Calculations on Ti2IrZn in Cmcm with DFT-r2SCAN yield an absolute value of eQV_zz/h at the zinc nucleus of 7.01 MHz and a highest ν_NQR(Zn) of 2.10 MHz.
Calculations on the interface between Nb3Ge and O-terminated diamond(111) with r²SCAN with HSE06 band edges (remark: this method failed its lab check) yield an electron Schottky barrier of 3.65 eV and a hole Schottky barrier of 1.65 eV.
Calculations on trigonal Bi1 Ni1 Np1 O6 in P-31c with r²SCAN+U yield an E_hull of 57 meV atom⁻¹, a crystal density of 8.11 g/cc and a DFT+SOC formation energy of -2.005 eV per atom.
Calculations on C40 MoSi2 with DFT (LDA) yield a mean atomic volume of 13.0 Å³/atom. When MoSi2 (I4/mmm) is measured, the volume is 13.42 Å³/atom (diffraction).
Calculations on D022 HfGa3 in I4/mmm with DFT-r2SCAN yield a mean atomic volume of 16.8 Å³/atom. Measurements on HfGa3 (I4/mmm) find a volume of 17.01 Å³/atom (diffraction).
Calculations on NaTaO3 in Cmcm with DFT-r2SCAN yield a band gap pressure coefficient of 18.9 meV/GPa, a calculated band-gap deformation potential dE_g/d ln V of -2.72 eV, a calculated direct-gap volume deformation potential aV of -2.77 eV and a bulk modulus B of 144 GPa.
Calculations on cubic Mn1 Ru2 Ti1 in Fm-3m with DFT-r2SCAN yield an interband ε2 at 0.5 eV of 89, an interband ε2 at 0.75 eV of 70, an interband ε2 at 1 eV of 54, an interband ε2 at 1.25 eV of 37, an interband ε2 at 1.5 eV of 28 and an interband ε2 at 2 eV of 27.
With r²SCAN+rVV10, we obtain for PtSb(10-11) on Ag3AsS4(110) (remark: this method failed a lab check: work of separation) a work per unit area to separate the interface into two free surfaces of 0.998 J/m2.
Calculations on orthorhombic Ru1 V5 in Cmmm (-0.75% isotropic strain within the (100) plane) with HISS+SOC yield a calculated bandgap of 0.00 eV.
Calculations on the 121Sb Mössbauer spectrum of LaNiRhGaSb in P4/nmm with DFT-r2SCAN yield a chemical isomer shift of antimony with respect to InSb of 2.01 mm/s, an e²qQ for Sb of 1.32 mm/s, an antimony electric field gradient (Vzz) of -3.00 ×10²¹ V/m² and a ηQ(Sb) of 0.00.
Calculations on Si migration by the interstitial mechanism in BN (zinc-blende, charge +2) with DFT-r2SCAN (remark: this method missed its lab check) yield a ΔEm for three-dimensional migration of 4.56 eV.
With DFT-r2SCAN, we obtain for La2N2Te in C2/c a compression modulus of 72 GPa.
With r²SCAN+SOC, we obtain for hexagonal ordered W0.75Mo0.25Te2 in P-6m2 (remark: The undoped crystal's own electrons and holes change the coefficient by 10 μV/K or more up to 10¹⁸ per cm³ at 600 K and up to 10¹⁹ at 900 K, and the second set's often at heavier doping and lower temperature too. Those values hang on the gap, and on giving electrons and holes the same relaxation time. r2SCAN usually makes a gap too narrow) an intrinsic σ/τ along the a axis at 600 K of 0.013 ×10¹⁸ per Ω m s and an intrinsic σ/τ along the a axis at 900 K of 0.22 ×10¹⁸ per Ω m s.
With DFT-r2SCAN, we obtain for tetragonal Ge1 Zn2 Zr1 in I4/mmm a L* of 79, a colour parameter a* of 0.00, a CIE b* of 2 and a C* (CIELAB color) of 2.
Calculations on monoclinic Cl6 Cs1 Mg1 V1 in C2 with r²SCAN+U+rVV10 yield a mn* at 4° to the bc-plane normal of 6.4 m_0 and an effective electron mass in the b direction of 9.6 m_0.
With PET-OMat-S (machine-learned potential), we obtain for monoclinic Au1 Cu2 Pt2 in C2/m a compression modulus of 175 GPa.